compound, space group, system, theory, remark, result, observed
Eu₂Cu(SO₄)₂(OH)₄, No. 14, -, r2SCAN, -, volume 11.1 Å³/atom, "volume 10.97 Å³/atom (293 K, diffraction)"
LaCu, Cmcm, -, r2SCAN, -, magnetisation μ0M 0.038 T; degree of spin polarisation at the Fermi energy 3 %, -
Ba₂Co₃IrAs₄, No. 21, -, r2SCAN, -, heat of formation -0.68 eV/atom, -
Ag₂MnGeSe₄, No. 31, -, r²SCAN+rVV10, -, Ag 4d orbital occupancy per atom 9.8; normalized first moment of the occupied Ag 4d projected density of states about the VBM -3.45 eV; Mn 3d orbital occupancy per atom 5.3; normalized first moment of the occupied Mn 3d projected density of states about the VBM -3.07 eV; Ge 4s orbital occupancy per atom 1.3; normalized first moment of the occupied Ge 4s projected density of states about the VBM -10.03 eV, -
Ag₈TiSe₆, No. 31, -, r2SCAN, -, E_hull 10 meV atom⁻¹; cohesive energy (E_coh) 3.21 eV/atom; mass density 6.81 g cm⁻³, -
TiPoO4, P21212, -, r²SCANh, -, calculated lowest direct bandgap 2.39 eV; mass density 7.15 g cm⁻³, -
Tb₂HfS₅, No. 62, -, r2SCAN, -, hole effective mass along c 0.51 m_e; hole effective mass along the b axis 0.77 m_e; hole effective mass along the a axis 1.0 m_e, -
TiVWAl, F-43m, -, r2SCAN, -, Ti spin moment magnitude (with SOC) 0.63 μ_B; V spin moment magnitude (with SOC) 1.23 μ_B; W spin moment magnitude (with SOC) 0.31 μ_B; total spin magnetization with SOC 0.15 μB per formula unit, -
Ni₂P₃O₁₀, No. 11, -, r²SCAN+U, -, effective electron mass in the b direction 2.8 m_e; effective mass mn* for electrons 3° away from the a axis 19 m_e, -
amorphous Si38Al37Ca25 oxide, -, -, r²SCAN+rVV10, a learned potential made the glass, "constant-volume specific heat (harmonic approximation, 100 K) 0.276 kJ/(kg K); constant-volume specific heat (harmonic approximation, 150 K) 0.433 kJ/(kg K); constant-volume specific heat (harmonic approximation, 200 K) 0.561 kJ/(kg K); constant-volume specific heat (harmonic approximation, 250 K) 0.665 kJ/(kg K); constant-volume specific heat (harmonic approximation, 300 K) 0.748 kJ/(kg K); constant-volume specific heat (harmonic approximation, 400 K) 0.869 kJ/(kg K)", -
Ta₃Mn₄Ga, No. 123, -, r2SCAN, -, Ta 5d partial density of states at the Fermi level per eV per Ta atom 0.27; Mn 3d partial density of states at the Fermi level per eV per Mn atom 0.29; Ga 4s partial density of states at the Fermi level per eV per Ga atom 0.045; Ga 4p partial density of states at the Fermi level per eV per Ga atom 0.18, -
CaSiF6, Fm-3m, holes, HSE06 + spin-orbit coupling, "The holes are so heavy that they may hop rather than move in bands, which the calculation assumes", Seebeck coefficient at 900 K and a carrier concentration of 1e+18 cm⁻³ 915 μV K⁻¹; Seebeck coefficient at 900 K and a carrier concentration of 1e+19 cm⁻³ 717 μV K⁻¹; Seebeck coefficient at 900 K and a carrier concentration of 1e+20 cm⁻³ 518 μV K⁻¹; Seebeck coefficient at 900 K and a carrier concentration of 1e+21 cm⁻³ 319 μV K⁻¹, -